CsBaI3 (Pnma) by an estimate of Ce³⁺'s light (PBEsol ΔSCF and a learned potential's force constants, scaled to measurement) → estimated E_em (Ce³⁺, 5d→4f) 3.29 eV
BaThCl6 (P-6) by an estimate of Ce³⁺'s light (r2SCAN+U ΔSCF and a learned potential's force constants, scaled to measurement) → estimated E_em (Ce³⁺, 5d→4f) 3.98 eV
chalcopyrite CaGeN2 by an estimate of Ce³⁺'s light (r2SCAN+U ΔSCF and a learned potential's force constants, scaled to measurement) → estimated E_em (Ce³⁺, 5d→4f) 2.67 eV
NaLiCaI4 (P4122) by an estimate of Ce³⁺'s light (PBEsol ΔSCF and a learned potential's force constants, scaled to measurement) → estimated E_em (Ce³⁺, 5d→4f) 3.08 eV